According to PBEsol, Sr6Se3TeS2 (No. 12) has a volume of 29.7 Å³/atom.
At the SevenNet-l3i5 (machine-learned potential) level, Ni5Mo (No. 189) shows a volume of 11.5 Å³/atom.
At the r2SCAN level, La3Zn4In4 (Immm) shows a volume of 24.3 Å³/atom.
According to PBEsol, InIr2Nb2 (No. 127) has a volume of 17.2 Å³/atom.
According to PBEsol, InPtTi (No. 194) has a volume of 17.0 Å³/atom.
According to r2SCAN+rVV10, GaSrGe2 (No. 164) has a volume of 23.7 Å³/atom.
At the B3LYP level, Mg7Hg9O16 (C2/m) (no spin) shows a volume of 14.4 Å³/atom.
At the r2SCAN level, Cu2AsO5 (No. 63) shows a volume of 10.7 Å³/atom. Experiment gives Cu2AsO5 (Pnnm) a volume of 13.06 Å³/atom (diffraction).
At the r2SCAN+rVV10 level, RbHO (No. 36) shows a volume of 15.2 Å³/atom.
At the PET-OMAD-S (machine-learned potential) level, In3Al2P4Sb (R3m) (+3% biaxial strain in the (0001) plane) shows a volume of 25.9 Å³/atom.
According to r2SCAN, Er2MoO6 (C2/c) has a volume of 12.3 Å³/atom. As measured, it has a volume of 12.58 Å³/atom (diffraction).
At the r2SCAN level, La2AuCuGe2 (P3m1) shows a volume of 23.1 Å³/atom.
At the r2SCAN+rVV10 level, La6YS8 (Fm-3m) shows a volume of 26.4 Å³/atom.
According to r2SCAN, ordered MgSb0.5As1.5 (No. 36) (2 GPa) has a volume of 26.6 Å³/atom.
At the HSE06+D3 level, TeCl3 (No. 8) (4 GPa) shows a volume of 25.1 Å³/atom.
At the r2SCAN+U level, PuGaO3 (No. 62) shows a volume of 11.5 Å³/atom.
According to r2SCAN+U, V3GaO9 (No. 12) has a volume of 11.8 Å³/atom.
At the HSE06 level, FeIr2Rh (I-4m2) (at 4 GPa) shows a volume of 13.5 Å³/atom.
At the CHGNet 0.3.0+D3(BJ) (machine-learned potential) level, HfZr4S3Se7 (P3m1) (+2% uniaxial strain along [11-20]) shows a volume of 24.0 Å³/atom.
According to r2SCAN, Al2HgTe4 (No. 111) has a volume of 32.9 Å³/atom.
According to r2SCAN, Pt8Mg (No. 139) has a volume of 15.2 Å³/atom.
At the PET-MAD-S 1.6 (machine-learned potential) level, Al6Ru3Ti2Hf (No. 44) shows a volume of 14.9 Å³/atom.
At the r2SCAN level, InPt2Mg3La3 (No. 189) shows a volume of 24.8 Å³/atom.
At the r2SCAN+U level, Mn2CoNiO6 (No. 146) shows a volume of 9.6 Å³/atom.
According to r2SCAN-L, MgZnHg2SeTe3 (Pmm2) has a volume of 31.9 Å³/atom.
According to r2SCAN+rVV10, Bi8Rh7Ti8 (No. 216) has a volume of 20.4 Å³/atom.
At the r2SCAN+rVV10 level, C18H15CrNO3 (No. 2) shows a volume of 9.9 Å³/atom.
At the PET-MAD-S 1.6 (machine-learned potential) level, HgBe4S5 (No. 160) shows a volume of 16.3 Å³/atom.
According to r2SCAN, Nb4Au (C2/m) has a volume of 17.8 Å³/atom.
According to PET-OMat-S (machine-learned potential), Ga2AlP3 (C222) has a volume of 20.9 Å³/atom.
According to LAK, reidite (ZrSiO4) (10 GPa) has a volume of 9.7 Å³/atom. Experiment gives ZrSiO4 (I41/a) at ambient pressure a volume of 10.09 Å³/atom (diffraction).
At the r2SCAN+U level, MoTi4Ba5O15 (No. 65) shows a volume of 12.9 Å³/atom.